When Sc5Pd7K5Te19 [P3m1] is calculated with r²SCAN+rVV10, the V/N is 27.6 Å³/atom.
We ran r²SCAN on Nb5Ge3H [I4/mcm] (spin polarisation off) and found that its V/N is 15.1 Å³/atom.
We ran r²SCAN+rVV10 on WSe5 [P2_1] and found that its V/N is 24.9 Å³/atom.
We ran r²SCAN+rVV10 on KAl3SnP4 [P3m1] and found that its V/N is 23.0 Å³/atom.
When VCrPt6 [P4/mmm] (-1.5% biaxial strain in the (001) plane) is calculated with r²SCAN, the V/N is 14.5 Å³/atom.
We ran r²SCAN+D3(BJ)-ATM on Sn3Pd8 [C2/m] (uniaxial [100] strain of +3%) and found that its V/N is 16.1 Å³/atom.
We ran r²SCAN on Ni5Ge3 [I4/mmm] and found that its V/N is 11.8 Å³/atom.
We ran LDA on BiSbTe3 [C2/m] and found that its V/N is 32.1 Å³/atom.
Experiment gives ZnS (10-layer polytype, P63mc) a volume of 19.76 Å³/atom (diffraction). When ZnS [P3m1] is calculated with PET-OMat-S+D3(BJ) (machine-learned potential), the V/N is 19.5 Å³/atom.
When PdSr3 [P6_322] is calculated with r²SCAN+rVV10, the V/N is 42.5 Å³/atom.
We ran r²SCAN on ordered Mg1.5Zn1.5Ga4 [Immm] and found that its V/N is 17.5 Å³/atom.
When BiLaSc2O6 [Cc] is calculated with PBEsol, the V/N is 13.4 Å³/atom.
We ran r²SCAN+U on cubic perovskite MnPbO3 and found that its V/N is 11.4 Å³/atom.
We ran r²SCAN+rVV10 on AgAs2F12 [P-1] and found that its V/N is 12.6 Å³/atom.
When SrGa2Si2 [P-3m1] is calculated with HSEsol+SOC, the V/N is 21.9 Å³/atom.
We ran PET-OMat-S+D3(BJ) (machine-learned potential) on ordered GaTe0.5S0.5 [C2/m] and found that its V/N is 26.2 Å³/atom.
When In2VO4(AsO4) [Amm2] is calculated with r²SCAN+rVV10, the V/N is 13.1 Å³/atom.
When MoP2 [C2/m] ((001) biaxial strain, ε = -3%) is calculated with HSE06, the V/N is 13.7 Å³/atom.
When Ga2La2Te3Se [Pm] is calculated with PET-OMat-S (machine-learned potential), the V/N is 28.5 Å³/atom.
When Ga2In2Sb3As [R3m] is calculated with r²SCAN, the V/N is 30.5 Å³/atom.
We ran r²SCAN+rVV10 on RuFeNd [Imma] and found that its V/N is 17.9 Å³/atom.
We ran r²SCAN on Rh2WO6 [P42/mnm] and found that its V/N is 10.8 Å³/atom.
We ran BEEF-vdW on BaBi4O6Br2 [I4/mmm] and found that its V/N is 22.1 Å³/atom.
We ran r²SCAN+rVV10 on ordered Hg0.5Zn0.5Te [Pmc2_1] and found that its V/N is 31.2 Å³/atom.
When K2Sb4S7 (C2/c) is measured, the volume is 27.20 Å³/atom (diffraction). We ran r²SCAN+rVV10 on K2Sb4S7 [C2/c] and found that its V/N is 26.9 Å³/atom.
When CaPd4Si12 [Im-3] is calculated with r²SCAN, the V/N is 17.2 Å³/atom.
When MgTl2Br8 [C2/c] is calculated with r²SCAN+rVV10, the V/N is 32.5 Å³/atom.
We ran r²SCAN on Au6Cu5Sc [Cmmm] and found that its V/N is 15.3 Å³/atom.
When AuSbAs [P2_13] (at a pressure of 2 GPa) is calculated with HSE06, the V/N is 22.1 Å³/atom.
We ran vdW-DF3-opt1 on ordered Sr0.5Ca0.5Te2 [P4/nbm] and found that its V/N is 31.9 Å³/atom.
When Sn2Ni2Pd7Sb [P-3m1] is calculated with PBEsol, the V/N is 15.2 Å³/atom.
We ran r²SCAN on Zn3AgPd4La2 [P-4m2] and found that its V/N is 19.6 Å³/atom.